Simulation summary

Compound, Space group, System, Functional, Remark, Result, observed
alpha-quartz GeO₂, "P3₁21, No. 152", F_O-Si_Ge associate, r²SCAN, -, metastable transition level ε(+1/0) measured from the VBM 3.64 eV, -
Ba₂MgPt₃Sn₄, "P4̄m2, No. 115", -, r²SCAN, -, formation energy from the elements -0.78 eV/atom, -
α-Y2Si2O7, P-1, -, r²SCAN, -, formation energy from the elements -3.50 eV/atom, -
Al₃C₃Y₂Zr₄, "C2/c, No. 15", -, r²SCAN, -, DOS at EF 0.36 per eV per atom, -
PbU, "Pm3̄m, No. 221", -, SevenNet-l3i5 (machine-learned potential), doubtful: the cell is unstable against strain in DFT, C11 53.92 GPa; C12 75.74 GPa; C44 27.68 GPa, -
O₅Ti₂V, "C2/c, No. 15", start: r²SCAN, G0W0 from r2SCAN, -, spin splitting of the conduction band edge (r2SCAN+G0W0) 0.00 eV; spin splitting ΔE_VBM (G₀W₀/r²SCAN) 0.00 eV, -
BiO₂, "P4₂/mnm, No. 136", relaxed from the rutile structure, GGA-PBEsol, -, average DOS within approximately ±0.4 eV of the Fermi level 0.362 states/eV per atom, -
RhPd2Pt6, C2/m, -, r²SCAN, -, principal EFG component Vzz at the Rh site 5.42 ×10²¹ V/m²; ηQ(Rh) 0.03, -
CoO₆Sr₂W, "C2/m, No. 12", -, r2SCAN+U, -, hull distance 0.0 meV/atom; ρ_calc 6.83 g/cm3, -
C₁₀H₁₀Cl₁₀Cu₃N₂, "P1̄, No. 2", -, HSE, -, theoretical band-gap energy 2.83 eV, -
InSr, "Fdd2, No. 43", -, r²SCAN, -, mean atoms-in-molecules (AIM) basin volume for Sr 23.6 Å3; mean atoms-in-molecules (AIM) basin volume for In 45.3 Å3, -
Ca₂MgTe₃, "P3̄m1, No. 164", -, r2SCAN+rVV10, -, ρ_calc 4.51 g/cm3; signed distance to the hull of all other phases (positive above) 26 meV/atom; cohesive energy of the solid 3.89 eV/atom, -
C₂₄H₂₂CuN₄O₄, "P1̄, No. 2", -, r2SCAN+rVV10, -, principal EFG component Vzz at the Cu site -6.89 ×10²¹ V/m²; ηQ(Cu) 0.46; magnitude of CQ(Cu) 36.6 MHz; highest zero-field quadrupole resonance frequency of the Cu nuclei 19.0 MHz, -
OZn, -, +1.6% isotropic strain within the (101̄0) plane, LDA, -, V/N 11.4 A^3/atom, "unstrained OZn (P63mc): volume 11.90 Å³/atom (293 K, diffraction)"
AlIn₄N₅, "R3m, No. 160", -, LDA, doubtful: it includes the strain energy of another functional's geometry, formation energy from the elements -0.42 eV/atom, -
AlFrS₃, "P2₁/c, No. 14", -, r2SCAN+rVV10, -, V/N 28.8 A^3/atom, -
HfInSe₂, "R3m, No. 160", -, r2SCAN+rVV10, -, nearest-neighbour Hf–Se distance 2.66 Å; nearest-neighbour In–Se distance 3.39 Å, -
AgBiS₂, "R3̄m, No. 166", mobile electrons, HSE06 + spin-orbit coupling, -, peak thermoelectric power factor per relaxation time at 900 K for a thermopower magnitude of 100 μV/K or more 22 ×10¹⁰ W/(m K² s), -
Cu₂NpO₄Sb₂Se₂, "C2/m, No. 12", -, r²SCAN, -, Np local moment 2.67 μB, -
Bi₂Ca₂O₂S₃, "C2/m, No. 12", mobile electrons, HSE06 + spin-orbit coupling, -, peak τ-scaled power factor σS²/τ at room temperature 19 ×10¹⁰ W/(m K² s); peak τ-scaled power factor σS²/τ at 600 K 30 ×10¹⁰ W/(m K² s); peak τ-scaled power factor σS²/τ at 900 K 38 ×10¹⁰ W/(m K² s), -
HfGeTe4, Cmc21, -, r2SCAN+rVV10 and r2SCAN, -, frequency of the strongest IR mode 177 cm⁻¹; maximum IR mode intensity 170 km/mol; summed IR intensity ΣI_IR 611 km/mol; largest ωLO among the polar modes 230 cm⁻¹, -
Cd2STe, R3m, -, PET-MAD-S 1.6 (machine-learned potential), -, V/N 30.0 A^3/atom, -
EuO₆RuSr₂, "P2₁/c, No. 14", temp. 300 K, r²SCAN, -, κph ∥ a 2.8 W m⁻¹ K⁻¹; lattice thermal conductivity along [010] 2.9 W m⁻¹ K⁻¹; lattice thermal conductivity κl in the c direction 3.2 W m⁻¹ K⁻¹, -
BaIn₄Ir, "Pmma, No. 51", -, r²SCAN, -, formation energy from the elements -0.48 eV/atom, -
Hf3C2N, Immm, -, r²SCAN, -, interband ε2 at 0.5 eV 9.7; interband ε2 at 0.75 eV 5.3; interband ε2 at 1 eV 3.8; interband ε2 at 1.25 eV 2.8; interband ε2 at 1.5 eV 5.2; interband ε2 at 2 eV 4.8, -
Br₂ClK, "R3̄m, No. 166", -, GGA-PBEsol, -, V/N 44.9 A^3/atom, -
Cd₃SeTe₃Zn, "R3m, No. 160", -2.25% isotropic strain within the (101̄0) plane, SevenNet-0 (machine-learned potential), without LO-TO splitting, maximum zone-center phonon frequency (no LO-TO splitting) 194 cm⁻¹, -
K3Na(SO3)2, P-3m1, -, r²SCAN, -, K 3p orbital occupancy per atom 6.0; VBM-referenced center of mass of the occupied K 3p partial DOS -12.24 eV; S 3p orbital occupancy per atom 2.1; VBM-referenced center of mass of the occupied S 3p partial DOS -5.18 eV; O 2p orbital occupancy per atom 5.0; VBM-referenced center of mass of the occupied O 2p partial DOS -3.14 eV, -
AsBiORu, "P4/nmm, No. 129", -, r²SCAN, -, Ru 4d orbital occupancy per atom 7.5; Ru 4d-band center vs. EF (occupied states) -2.28 eV; Bi 6s orbital occupancy per atom 1.8; Bi 6s-band center vs. EF (occupied states) -10.65 eV; Bi 6p orbital occupancy per atom 1.6; Bi 6p-band center vs. EF (occupied states) -5.21 eV, -
Pd₂Rh₅Ru, "I4/mmm, No. 139", -, r²SCAN, -, elastic stiffness C11 397 GPa; elastic stiffness C12 196 GPa; elastic stiffness C13 186 GPa; elastic stiffness C33 371 GPa; elastic stiffness C44 145 GPa; elastic stiffness C66 178 GPa, -
Li₆TiY₂, "P6/mmm, No. 191", -, GGA-PBEsol, doubtful, average DOS within approximately ±0.2 eV of the Fermi level 1.018 states/eV per atom; largest local magnetic moment (spin contribution) 1.809 μB, -
Cu₅Pt, "Cm, No. 8", -, r²SCAN, -, ρ × λ (worst axis) 9.54 ×10⁻¹⁶ Ω m², -